Calculated properties

At the HSE06 with spin–orbit coupling level, conduction electrons in triclinic CuAlCOCl₄ [P-1] (remark: The electrons are so heavy that they may hop rather than move in bands, which the calculation assumes) shows a Seebeck coefficient at 600 K (doping 1e+18 per cm³) of -818 μV/K, a Seebeck coefficient at 600 K (doping 1e+19 per cm³) of -619 μV/K, a Seebeck coefficient at 600 K (doping 1e+20 per cm³) of -421 μV/K and a Seebeck coefficient at 600 K (doping 1e+21 per cm³) of -222 μV/K.
According to r2SCAN with spin–orbit coupling, tetragonal BaTe₂ (barium ditelluride) [I4/mcm] (remark: The undoped crystal's own electrons and holes change the coefficient by 10 μV/K or more up to 10¹⁸ per cm³ at 600 K and up to 10¹⁹ at 900 K, and the second set's often at heavier doping and lower temperature too. Those values hang on the gap, and on giving electrons and holes the same relaxation time. r2SCAN usually makes a gap too narrow. HSE06 gives these bands a gap of 1.06 eV) has a undoped conductivity over relaxation time (600 K) of 0.010 ×10¹⁸ per Ω m s and a undoped conductivity over relaxation time (900 K) of 0.18 ×10¹⁸ per Ω m s.
According to r2SCAN meta-GGA, tetragonal AlTiN₂ [P4/mmm] has an electrons per atom (filled shells, Al 3p) of 0.8, a band centre from the Fermi level (filled shells, Al 3p) of -7.34 eV, an electrons per atom (filled shells, Ti 3d) of 2.5, a band centre from the Fermi level (filled shells, Ti 3d) of -4.33 eV, an electrons per atom (filled shells, N 2p) of 4.4 and a band centre from the Fermi level (filled shells, N 2p) of -5.91 eV.
According to r2SCAN meta-GGA, cubic perovskite SrNbO3 [Pm-3m] has a density of states within about 0.2 eV of the Fermi level of 0.241 states/eV per atom.
At the r2SCAN meta-GGA level, tetragonal SrAu₃Sn [I4mm] shows a plasma frequency of 4.12 eV, a rms Fermi velocity of 6.02 ×10⁵ m/s, a resistivity times mean free path of 19.2 ×10⁻¹⁶ Ω m², a lowest plasma frequency of 3.64 eV, a highest plasma frequency of 4.34 eV and a resistivity times mean free path along best axis of 17.8 ×10⁻¹⁶ Ω m².
According to r2SCAN meta-GGA, Ti2Sn [P63/mmc] has an energy of formation of -0.4 eV per atom.
At the r2SCAN+rVV10 level, cubic ordered In₀.₈₇₅Al₀.₁₂₅Sb [F-43m] shows a bulk modulus of 47 GPa.
At the r2SCAN meta-GGA level, tetragonal Pd₅SnSi [P4/mmm] shows a field gradient Vzz (Si) of -0.16 ×10²¹ V/m² and a field gradient's asymmetry (Si) of 0.00.
At the r2SCAN meta-GGA level, VMnPtGa [F-43m] shows an interband ε2 (0.5 eV) of 23, an interband ε2 (0.75 eV) of 3.9, an interband ε2 (1 eV) of 2.1, an interband ε2 (1.25 eV) of 5.1, an interband ε2 (1.5 eV) of 9.6 and an interband ε2 (2 eV) of 21.
At the r2SCAN+rVV10 level, triclinic C₁₆H₁₁Cl₄CsO₆ [P-1] shows a mean Bader basin volume (Cs) of 35.3 Å³, a mean Bader basin volume (H) of 5.8 Å³, a mean Bader basin volume (C) of 8.9 Å³, a mean Bader basin volume (O) of 15.5 Å³ and a mean Bader basin volume (Cl) of 31.0 Å³.
At the r2SCAN+rVV10 level, orthorhombic GaPoBr [Pnnm] shows an electron mass (along c) of 0.12 m_e, an electron mass (along a) of 0.23 m_e and an electron mass (along b) of 0.43 m_e.
At the r2SCAN meta-GGA level, SrLa8Ir5 [C2/m] shows an elastic constant (C11) of 58.7 GPa, an elastic constant (C12) of 31.1 GPa, an elastic constant (C13) of 28.1 GPa, an elastic constant (C22) of 74.9 GPa, an elastic constant (C23) of 29.1 GPa and an elastic constant (C33) of 52.8 GPa.
According to r2SCAN meta-GGA, MgIn2As2 [P63/mmc] has a daylight through a 10 nm film of 28 %, a width of hyperbolic range of 0.06 eV and a mean interband ε2 from 800 to 2500 nm of 0.78.
At the r2SCAN shifted to the HSE06 gap level, rhombohedral KBe₂AlF₈ [R-3m] shows a refractive index at long wavelengths of 1.32, an electronic permittivity of 1.73, a refractive index at 589 nm of 1.32, a birefringence at long wavelengths of 0.001, a birefringence at 589 nm of 0.001 and a Abbe number of 140.
According to r2SCAN+D4, monoclinic SbAsSe₃ [P2₁/c] has a volume of 28 Å³ per atom.
At the HSE06 hybrid DFT level, rhombohedral NaScTe₂ [R-3m] shows an energy of formation of -1.4 eV per atom.
According to PET-MAD-S 1.6 (machine-learned potential), SrMgGaGe2 [I-4m2] has a lowest optical phonon at the zone centre (negative if imaginary) of 89.37 cm⁻¹.
According to Boltzmann equation in r2SCAN+rVV10, tetragonal AgGaTe₂ (silver gallium ditelluride) [I-42d] has a share of the lattice thermal conductivity that is tunnelling between modes at 300 K by the Boltzmann equation in r2SCAN of 5.75 %, a ratio of the best direction's lattice thermal conductivity to the worst's at 300 K by the Boltzmann equation in r2SCAN of 1.04, a lattice thermal conductivity in its worst direction at 300 K by the Boltzmann equation in r2SCAN of 1.53 W/(m K), a mean width of the phonons, as a share of their frequency, at 300 K by the Boltzmann equation in r2SCAN of 3.32 % and a mean lattice thermal conductivity at 300 K by the Boltzmann equation in r2SCAN of 1.57 W/(m K). As measured, it has a thermal conductivity of 1 W/(m K) (chalcopyrite, 300 K).
At the AMSET without the carriers' screening of phonons (r2SCAN's bands fitted to HSE06's, with spin-orbit coupling) level, rutile SnO2 [P42/mnm] shows a mobility of holes at 900 K by AMSET of 1 cm²/(V s), a peak power factor with holes at 900 K by AMSET of 2.4 μW/(cm K²), a Seebeck coefficient with 10¹⁹ holes per cm³ at 900 K by AMSET of 479 μV/K, a peak figure of merit with holes at 900 K for an assumed lattice of 0.17, a mobility of holes at 900 K by AMSET along the second-best axis of 1 cm²/(V s) and a rate at which polar phonons scatter holes in the pure crystal at 900 K of 762.0 per ps.
At the MACE-MPA-0 (machine-learned potential) level, tetragonal TaNi₆Al [P4/mmm] shows a lowest optical phonon at the zone centre (negative if imaginary) of 126.9 cm⁻¹.
According to r2SCAN+D3(BJ), C5P4 [R3c] has a hole mass (harmonic mean over directions) of 1.369 m_e.
At the r2SCAN+rVV10 level, monoclinic C₄H₆CuO₆ [P2₁/c] shows an elastic constant (C11) of 46.4 GPa, an elastic constant (C12) of 2.4 GPa, an elastic constant (C13) of 24.2 GPa, an elastic constant (C22) of 17.9 GPa, an elastic constant (C23) of 8.8 GPa and an elastic constant (C33) of 54.8 GPa.
According to r2SCAN meta-GGA, hexagonal Na₆BeS₄ [P6₃mc] has a vibrational free energy (50 K) of 38 meV/atom, a vibrational free energy (100 K) of 35 meV/atom, a vibrational free energy (200 K) of 20 meV/atom, a vibrational free energy (298 K) of -5 meV/atom, a vibrational free energy (600 K) of -125 meV/atom and a vibrational free energy (1000 K) of -342 meV/atom.
According to r2SCAN shifted to the HSE06 gap, trigonal PaRhSbH [P3m1] has a refractive index at long wavelengths of 5.37, an electronic permittivity of 28.8, a refractive index at 589 nm of 4.32, a birefringence at long wavelengths of 0.421, a birefringence at 589 nm of 1.071 and an onset of direct absorption at 1 per μm of 0.82 eV.
According to r2SCAN+rVV10, cubic NdPt₂(100) with a cubic ThP(100) overlayer has a work of separation of 2.22 J/m², a shortest distance across of 2.43 Å and a contact potential of -1.39 eV.
According to DFT (PBEsol), Zr2GaB [R-3m] (-1% biaxial strain in the (11-20) plane) has a volume of 17 Å³ per atom.
At the mBJ level, tetragonal ordered Sn₀.₂Si₀.₈C [I-4] (remark: doubtful) shows a mean electron mass of 0.34 electron masses.
According to r2SCAN meta-GGA, trigonal CsTlTeF₆ [P3] has an electron mass (in the ab plane) of 1.4 m_e and an electron mass (along c) of 0.91 m_e.
According to r2SCAN meta-GGA, orthorhombic SrFe₅P₃ [Cmcm] has a states at the Fermi level of 0.50 per eV per atom.
At the HSE06@PBE level, MgZnO2 [Pmmn] shows a calculated smallest direct gap of 4.772 eV. In experiments on MgZnO2 (alloy, P63mc), the band gap is 4.5 eV (film).
According to SevenNet-l3i5 (machine-learned potential), monoclinic ordered Si₀.₅Ge₀.₁₂₅Sn₀.₃₇₅ [Cm] (-1% uniaxial strain parallel to [100]) has a volume of 26 Å³ per atom.
According to r2SCAN meta-GGA, orthorhombic Co₂B (dicobalt boride) [Fddd] has a net moment of 0.9 μB per atom. When Co2B (Al2Cu type, I4/mcm) is measured, the saturation moment per atom is 0.507 μB (bulk magnetic measurements).